First-principles data

When Re2Al [No. 139] is calculated with r2SCAN, the rigidity modulus is 154 GPa and the Young's modulus is 389 GPa. We ran r²SCAN+rVV10 on C20H16N2O8 [P-1] and found that its rigidity modulus is 6.3 GPa, its Young's modulus is 16.4 GPa, its Poisson ratio (ν) is 0.31, its D_calc is 1.59 g/cm3, its hydrostatic bulk modulus is 13.9 GPa and its universal anisotropic index is 3.8. We ran r²SCAN+rVV10 on La4AsPSe2 [No. 10] and found that its rigidity modulus is 42.4 GPa, its Young's modulus is 107 GPa, its Poisson ratio (ν) is 0.26, its D_calc is 6.00 g/cm3, its hydrostatic bulk modulus is 75.1 GPa and its universal anisotropic index is 1.5. When La2Ni3CuGe4 [P-4m2] is calculated with r2SCAN, the rigidity modulus is 58.5 GPa, the Young's modulus is 150 GPa, the Poisson ratio (ν) is 0.29, the D_calc is 7.76 g/cm3, the hydrostatic bulk modulus is 117 GPa and the universal anisotropic index is 0.35. When YRhPtSi2 [No. 129] is calculated with r2SCAN, the rigidity modulus is 75.0 GPa, the Young's modulus is 196 GPa, the Poisson ratio (ν) is 0.31, the D_calc is 8.79 g/cm3, the hydrostatic bulk modulus is 171 GPa and the universal anisotropic index is 0.10. When Sc2MgIr3 [No. 65] is calculated with r2SCAN, the rigidity modulus is 83.2 GPa, the Young's modulus is 215 GPa, the Poisson ratio (ν) is 0.29, the D_calc is 12 g/cm3, the hydrostatic bulk modulus is 172 GPa and the universal anisotropic index is 0.07. We ran r2SCAN on Sc6MnBi2 [P-62m] and found that its rigidity modulus is 38 GPa and its Young's modulus is 95 GPa. When La2Ga3Si [P-6m2] is calculated with r2SCAN, the rigidity modulus is 59.2 GPa, the Young's modulus is 142 GPa, the Poisson ratio (ν) is 0.20, the D_calc is 6.15 g/cm3, the hydrostatic bulk modulus is 76.9 GPa and the universal anisotropic index is 0.12. We ran r2SCAN on pyrochlore-type tungsten trioxide and found that its rigidity modulus is 111 GPa and its Young's modulus is 262 GPa. When Hf5N4 [I4/m] is calculated with r2SCAN, the rigidity modulus is 130 GPa, the Young's modulus is 330 GPa, the Poisson ratio (ν) is 0.27, the D_calc is 13.6 g/cm3, the hydrostatic bulk modulus is 241 GPa and the universal anisotropic index is 0.09. We ran r2SCAN on Ti4GaSn [No. 12] and found that its rigidity modulus is 71.1 GPa, its Young's modulus is 179 GPa, its Poisson ratio (ν) is 0.26, its D_calc is 6.12 g/cm3, its hydrostatic bulk modulus is 125 GPa and its universal anisotropic index is 1.1. We ran r²SCAN+rVV10 on Sc6ZnTe2 [No. 62] and found that its rigidity modulus is 44 GPa and its Young's modulus is 110 GPa. We ran r2SCAN on LaMgPt2Ga2 [No. 164] and found that its rigidity modulus is 23.8 GPa, its Young's modulus is 66.5 GPa, its Poisson ratio (ν) is 0.40, its D_calc is 9.77 g/cm3, its hydrostatic bulk modulus is 103 GPa and its universal anisotropic index is 3.5. We ran r2SCAN on Mg3WO6 [No. 148] and found that its rigidity modulus is 73 GPa and its Young's modulus is 188 GPa. We ran r²SCAN+rVV10 on ZnInAlS4 [No. 11] and found that its rigidity modulus is 25 GPa and its Young's modulus is 63 GPa. We ran r2SCAN on Au5Zn4Al [No. 123] and found that its rigidity modulus is 22.2 GPa, its Young's modulus is 63.3 GPa, its Poisson ratio (ν) is 0.42, its D_calc is 13.5 g/cm3, its hydrostatic bulk modulus is 137 GPa and its universal anisotropic index is 9.5. When Ba2Mg17 [No. 166] is calculated with r2SCAN, the rigidity modulus is 22.7 GPa, the Young's modulus is 55.2 GPa, the Poisson ratio (ν) is 0.22, the D_calc is 2.26 g/cm3, the hydrostatic bulk modulus is 32.3 GPa and the universal anisotropic index is 0.09. When In5Se8 [No. 216] is calculated with r2SCAN, the rigidity modulus is 8 GPa and the Young's modulus is 24 GPa. We ran r²SCAN+rVV10 on Ag2HgSnTe3S [Cm] and found that its rigidity modulus is 13 GPa and its Young's modulus is 34 GPa. We ran r²SCAN+rVV10 on BiIn3S6 [P21/m] and found that its rigidity modulus is 21.6 GPa, its Young's modulus is 54.9 GPa, its Poisson ratio (ν) is 0.27, its D_calc is 5.37 g/cm3, its hydrostatic bulk modulus is 31.9 GPa and its universal anisotropic index is 1.6. We ran r2SCAN on AgAu4Zn2Al [No. 166] and found that its rigidity modulus is 17.8 GPa, its Young's modulus is 50.9 GPa, its Poisson ratio (ν) is 0.43, its D_calc is 13.5 g/cm3, its hydrostatic bulk modulus is 127 GPa and its universal anisotropic index is 8.2. We ran r²SCAN+rVV10 on C10H12N4O [P2/c] and found that its rigidity modulus is 6.7 GPa, its Young's modulus is 17.1 GPa, its Poisson ratio (ν) is 0.28, its D_calc is 1.40 g/cm3, its hydrostatic bulk modulus is 12.6 GPa and its universal anisotropic index is 2.6. When MnCo3B4 [No. 6] is calculated with r2SCAN, the rigidity modulus is 142 GPa and the Young's modulus is 363 GPa. When brucite Mg(OH)2 [P-3m1] is calculated with r²SCAN+rVV10, the rigidity modulus is 45.6 GPa, the Young's modulus is 109 GPa, the Poisson ratio (ν) is 0.20, the D_calc is 2.47 g/cm3, the hydrostatic bulk modulus is 54.7 GPa and the universal anisotropic index is 0.95. In the lab, it shows a shear modulus of 35.8 GPa (Brillouin elastic constants), a density of 2.4 g/cm³ (293 K) and a bulk modulus of 36.7 GPa (brucite (CdI2-type, trigonal), single crystal, 300 K, Brillouin spectroscopy). When Sr2Pt4As2P [I-4m2] is calculated with r2SCAN, the rigidity modulus is 25.7 GPa, the Young's modulus is 71.9 GPa, the Poisson ratio (ν) is 0.40, the D_calc is 10.5 g/cm3, the hydrostatic bulk modulus is 116 GPa and the universal anisotropic index is 8.2. We ran r2SCAN on Pt5ZnP [No. 123] and found that its rigidity modulus is 80 GPa and its Young's modulus is 216 GPa. When Hf4FeCuP2 [Pm] is calculated with r2SCAN, the rigidity modulus is 94.4 GPa, the Young's modulus is 236 GPa, the Poisson ratio (ν) is 0.25, the D_calc is 11.3 g/cm3, the hydrostatic bulk modulus is 158 GPa and the universal anisotropic index is 0.45. When YbSn3 [Pm-3m] is calculated with r2SCAN, the rigidity modulus is 27 GPa and the Young's modulus is 70 GPa. When CaMn3N3 [No. 11] is calculated with r2SCAN, the rigidity modulus is 75.9 GPa, the Young's modulus is 183 GPa, the Poisson ratio (ν) is 0.20, the D_calc is 5.06 g/cm3, the hydrostatic bulk modulus is 102 GPa and the universal anisotropic index is 0.15. When MgAl2O4 spinel [Fd-3m] is calculated with r2SCAN, the rigidity modulus is 107 GPa and the Young's modulus is 272 GPa. Experimentally, it has a shear modulus of 112 GPa (ceramic, 298 K, dense, grain size 10 um) and a Young's modulus of 240 GPa (spinel, ceramic, 293 K). We ran r2SCAN on Ca5Zn2Sn5 [Immm] and found that its rigidity modulus is 28.3 GPa, its Young's modulus is 70.4 GPa, its Poisson ratio (ν) is 0.24, its D_calc is 4.79 g/cm3, its hydrostatic bulk modulus is 45.0 GPa and its universal anisotropic index is 0.47. We ran r²SCAN+U on Li5Fe4Si6O20 [P1] and found that its rigidity modulus is 29 GPa and its Young's modulus is 78 GPa.